DFT (PBEsol) gives orthorhombic CeGa (space group #63) a magnetic moment of 0.45 μB/atom.

r2SCAN+rVV10 gives the rutile-structured TiO<sub>2</sub> (100)/Rh (111) interface (remark: this method failed a lab check: a work of adhesion's change between two substrates) a work of separation W<sub>sep</sub> of 0.91 J/m², a metal–substrate work of adhesion W<sub>a</sub> (not exceeding 2σ_metal) of 0.91 J/m² and a Young contact angle θ<sub>Y</sub> of 131 degrees.

r2SCAN+rVV10 predicts that a (100) slab of tetragonal BaSe<sub>3</sub> (space group #113) (top layer Se, then BaSe) has an occupied surface-state energy relative to the VBM of 0.28 eV and a directionally averaged tensile surface stress of 0.4 N/m.

r2SCAN meta-GGA predicts that monoclinic Ca<sub>4</sub>YO(BO<sub>3</sub>)<sub>3</sub> (space group #8) has a ΔE<sub>hull</sub> of 2 meV atom⁻¹, a cohesive energy of 6.54 eV per atom and a volumetric mass density of 3.29 g/cm³. As measured, it has a density of 3.31 g/cm³ (single crystal).

r2SCAN + spin-orbit coupling gives monoclinic BaZn<sub>2</sub>H<sub>6</sub> (space group #12) a spin-orbit-induced spin splitting in the valence band of 0.00 meV, a valence-band spin-splitting strength α<sub>v</sub> of 0.00 eV Å, a spin-orbit-induced spin splitting in the conduction band of 0.00 meV and a CB spin-splitting coefficient α of 0.00 eV Å.

DFT (PBEsol) gives tetragonal LiBa<sub>4</sub>Ga<sub>5</sub>Se<sub>12</sub> (space group #114) an average volume per atom of 27.1 A^3/atom. In experiments on it, the volume is 27.35 Å³/atom (93 K, diffraction).

DFT-LDA predicts that HfAl3 (space group Pm-3m) (at 12 GPa) has an average volume per atom of 14.9 A^3/atom.

HSE06 hybrid DFT predicts that Au<sub>i</sub> diffusion in hexagonal La<sub>2</sub>O<sub>3</sub> (q=-1) (remark: In r2SCAN a form with the displaced host atom further from the guest, or the host further rearranged, lies up to 0.2 eV below the lowest compact form; this method missed its lab check) has a migration energy within the (0 0 1) plane of 0.91 eV.

HSE06 hybrid DFT predicts that monoclinic Ag<sub>2</sub>Cr<sub>2</sub>AsS<sub>6</sub> (space group #12) has a calculated band gap of 0.92 eV.

r2SCAN + spin-orbit coupling gives holes in tetragonal SrHfO3 (space group I4/mcm) a maximum power factor divided by relaxation time at 300 K of 32 ×10¹⁰ W/(m K² s), a maximum power factor divided by relaxation time at 600 K of 58 ×10¹⁰ W/(m K² s) and a maximum power factor divided by relaxation time at 900 K of 70 ×10¹⁰ W/(m K² s).

r2SCAN meta-GGA gives monoclinic ordered In<sub>0.5</sub>Ga<sub>1.5</sub>O<sub>3</sub> (space group #8) a frequency of the most intense Raman mode of 220 cm^-1, an area percentage of the strongest Raman peak of 27, an absolute Raman scattering efficiency of the strongest line of 96 ×10⁻⁹ per cm per sr, a sum of the scattering efficiencies of all Raman lines of 350 ×10⁻⁹ per cm per sr and a directionally averaged high-frequency permittivity of 3.88.

r2SCAN meta-GGA gives LiSrAlF6 (space group P21/c) a shear elastic modulus of 22.9 GPa, a Young's modulus of elasticity of 59.0 GPa, a Poisson ratio of 0.29, a volumetric mass density of 3.65 g/cm³, a B of 38.5 GPa and an A^U of 2.3. In experiments on LiSrAlF6 (trigonal, P-31c), the Young's modulus is 109 GPa (300 K) and the density is 3.45 g/cm³ (300 K).

r2SCAN+rVV10 predicts that BaGaSbF (space group P4/nmm) has a V<sub>zz</sub>(Ba) of 7.04 ×10²¹ V/m², an asymmetry parameter η of the Ba EFG tensor of 0.00, a magnitude of e²qQ/h at the Ba site of 40.2 MHz, a highest Ba NQR frequency of 20.1 MHz, a V<sub>zz</sub>(Ga) of -1.95 ×10²¹ V/m² and an asymmetry parameter η of the Ga EFG tensor of 0.00.

r2SCAN meta-GGA predicts that tetragonal HfMnIn<sub>5</sub> (space group #123) has a Mn-site μ<sub>spin</sub> magnitude (incl. SOC) of 3.51 μ_B.

r2SCAN meta-GGA predicts that hexagonal Pd<sub>6</sub>Sn<sub>2</sub>As (space group #189) has an intraband plasma frequency Ω<sub>p</sub> of 4.3 eV, a r.m.s. band velocity at the Fermi level of 0.77 ×10⁶ m/s, a spin-summed Fermi-level DOS of 0.19 per eV per atom, an electron-phonon coupling strength of 0.23, a transport electron-phonon coupling constant of 0.25 and an energy below which phonons contribute 50% of the transport coupling constant λ<sub>tr</sub> of 8.8 meV.

DFT (PBEsol) gives monoclinic MgSiO<sub>3</sub> (space group #12) ((001) biaxial strain, ε = +2.4%) (remark: without LO-TO splitting) a highest optical phonon frequency at Γ of 1012 cm^-1. As measured, unstrained MgSiO3 (R-3) has a highest zone-centre phonon of 802 cm⁻¹ (powder, 293 K, Raman spectroscopy).